Computed values

r2SCAN+rVV10 gives BaCaTe2 (barium calcium telluride) in R-3m a formation energy of -2.00 eV per atom.

r2SCAN predicts that AlTiTaO6 (aluminum titanium tantalum oxide) in P-31c has a closest Al–O contact distance of 1.90 Å, a closest Ti–O contact distance of 1.95 Å and a closest Ta–O contact distance of 2.00 Å.

PET-OMat-S (machine-learned potential) gives the Ta-Au-Al compound Ta2AuAl in P4/mmm a min. optical phonon freq. at Γ (imag. as negative) of 85.01 cm⁻¹.

r2SCAN+SOC predicts that FeTiTe (iron titanium telluride) in F-43m (remark: The undoped crystal's own electrons and holes change the coefficient by 10 μV/K or more up to 10¹⁸ per cm³ at 900 K, and the second set's often at heavier doping and lower temperature too. Those values hang on the gap, and on giving electrons and holes the same relaxation time. r2SCAN usually makes a gap too narrow) has an intrinsic Seebeck coefficient at 900 K with DOS scattering of -511 μV K⁻¹.

r2SCAN gives the V-Ag compound VAg2 in P6/mmm (remark: not the ground state; doubtful) a basal-plane ρλ of 39.73 10⁻¹⁶ Ω m² and a ρλ along the c-axis of 10.14 10⁻¹⁶ Ω m².

r2SCAN gives the Ca-In-Sn compound Ca2In3Sn4 in C2/m (remark: metallic, and in good metals electrons carry most of the heat) a ratio of bulk modulus to shear modulus of 2.17, a speed of longitudinal sound waves of 3.27 km s⁻¹, a transverse elastic wave velocity vt of 1.74 km s⁻¹, an average sound velocity of 1.95 km s⁻¹, a Debye characteristic temperature of 193 K and a minimum lattice thermal conductivity of 0.42 W/m-K.

r2SCAN gives B6CaO10 in P21/c (600 K) a force from third-order IFCs as % of that from second-order IFCs at classical thermal displacements of 17, a Γ_4ph as a percentage of Γ_total for heat-carrying phonons of 22 and a tunnelling contribution as a percentage of thermal conductivity of 59.

r2SCAN gives the Ba-Mg-Ag compound BaMg2Ag2 in I4/mmm a plasma energy ħω_p of 4.62 eV, a √⟨v_F²⟩ of 7.27 ×10⁵ m/s, a product of electrical resistivity ρ and carrier mean free path λ of 17.8 ×10⁻¹⁶ Ω m², a plasma frequency along the direction where it is lowest of 3.72 eV, a maximum plasma energy ħω_p of 5.01 eV and a product of bulk resistivity and mean free path (ρ0λ) along the optimal axis of 15.4 ×10⁻¹⁶ Ω m².

In experiments on NaUO3 (Pnma), the ordered moment is 0.2 μB (for U, roughly, at a low temperature, by neutron diffraction, on a powder). WC predicts that NaUO3 in Pm-3m has a maximum local spin moment of 0.958 μ_B.

r2SCAN+rVV10 predicts that C22H30O6S2 in P-1 has a hole eff. mass (a direction) of 2.3 m_e and a hole effective mass at 11° from the normal to the ac plane of 49 m_e.

PET-OMat-S (machine-learned potential) gives the Mo-Rh-Pt compound Mo4RhPt3 in Amm2 a volume of 15.2 Å^3/atom.

r2SCAN predicts that Ba2ZnRuO6 (barium zinc ruthenium oxide) in Fm-3m has a Curie temp. of 121 K, a mean-field critical temperature of 160 K, a ΘCW of 160 K and a bandwidth of the spin-wave dispersion of 60 meV.

HSE06+SOC predicts that hole transport in Na2HPO4·H2O in P-1 (remark: The holes are so heavy that they may hop rather than move in bands, which the calculation assumes) has a largest ratio of power factor to scattering time at room temperature of 3.4 ×10¹⁰ W/(m K² s), a largest ratio of power factor to scattering time at 600 K of 2.6 ×10¹⁰ W/(m K² s) and a largest ratio of power factor to scattering time at 900 K of 2.3 ×10¹⁰ W/(m K² s).

r2SCAN predicts that Ca2MgPt2 in C2/c has a volume of 22.3 Å^3/atom.

r2SCAN predicts that RbKCl2F8 in I-4 has a calculated VBM–CBM gap of 3.86 eV.

r2SCAN+rVV10 predicts that amorphous GeSbTeSe (atomic ratio Ge:Sb:Te:Se = 31:23:21:25) (remark: a learned potential made the glass) has a mass per unit volume of 5.394 g/cm3, a Young's modulus E of 28.625 GPa, an average number of nearest neighbors per atom of 2.963, an average bond distance of 2.658 Å and a formation energy of -0.026 eV per atom.

r2SCAN with HSE06 band edges predicts that interstitial H in K3(CO3)F in R-3c (in the growth that favours it most) has a defect formation energy E^f for a mid-gap Fermi level of 2.09 eV.

LDA predicts that CaAl2Sb (calcium aluminum antimonide) in P4/mmm (with the lattice vectors of CaIn2Sb) (remark: doubtful) has a ⟨vF⟩ of 6.943 10⁵ m/s.

r2SCAN gives the V-Ga-Al compound V5GaAl2 in I4/mmm a maximum spin moment within an atomic sphere of 0.93 μ_B, an avg. spin splitting (VBM − 1 eV to VBM) of 0.162 eV, a splitting between spin-up and spin-down bands averaged over the bottom 1 eV of empty states of 0.12 eV and a highest degree of spin polarisation of an electric current of 11 %.

a photodiode's simulation (drift-diffusion, with HSE06's gap and AMSET on r2SCAN's bands) gives BaSrPb2O6 (barium strontium lead oxide) in Pmc21 a PD bandwidth of 1.28 GHz, a bandwidth-efficiency product (BEP) of 1.28 GHz, a saturation photocurrent density of 102.1 A/cm² and a QE (λ = 248 nm) of 100 %.

r2SCAN predicts that the Sc-Zn-In compound ScZn2In in P4/mmm has a compression modulus of 80 GPa.

r2SCAN gives Zr6CoZn in I4/mmm a formation energy of -0.12 eV per atom.

r2SCAN gives the Rh-Ag-Zn compound RhAg2Zn5 in I4/mmm an interband ε2 at 3 eV of 12 and an interband ε2 at 5 eV of 7.1.

HSE06 gives Br4CeGdH2 in P-6m2 a calculated VBM–CBM gap of 3.87 eV.

r2SCAN predicts that La3YV4O16 (lanthanum yttrium vanadium oxide) in C222 (300 K) has a force from third-order IFCs as % of that from second-order IFCs at classical thermal displacements of 14, a Γ_4ph as a percentage of Γ_total for heat-carrying phonons of 10 and a tunnelling contribution as a percentage of thermal conductivity of 10.

PBEsol predicts that a (100) slab of Br4Cs2I2Tc in I4/mmm (film 15.5 angstroms in thickness) has an E_vac − EF of 5.35 eV.

PBEsol gives In3AlN3Sb in Pm a formation energy of -0.10 eV per atom.

Experimentally, CdCu2S4Si (Pmn21) has a density of 4.2621 g/cm³ (low-temperature, orthorhombic, X-ray density). r2SCAN gives wurtz-stannite CdCu2S4Si a crystal density of 4.30 g/cm3 and a cohesive energy of 3.81 eV per atom.

r2SCAN gives FO4VZr in C2/m an rms vibrational amplitude of zirconium along a single axis at T = 0 K of 0.034 Å, an rms vibrational amplitude of vanadium along a single axis at T = 0 K of 0.036 Å, an rms vibrational amplitude of oxygen along a single axis at T = 0 K of 0.062 Å and an rms vibrational amplitude of fluorine along a single axis at T = 0 K of 0.066 Å.

Experimentally, undoped Si (phase not stated) has a band gap of 1.12 eV (near room temperature). r2SCAN+rVV10 predicts that a neutral Si vacancy (VSi) (site 3 of 7) in Si in P2221 (supercell size: 72 atoms) has a calculated widest gap in the density of states around EF of 0.245 eV and a calculated gap between the highest occupied and lowest unoccupied levels of 0.245 eV.

r2SCAN predicts that Sc2Cr2C3 (scandium chromium carbide) in C2/m has a CIELAB lightness L* of 76, an a* value of -3, a b* of 6 and a chroma in the CIE L*a*b* colour space of 7.

rVV10 predicts that CSe2 in Pbcn (at 6 GPa) has a volume of 21.4 Å^3/atom.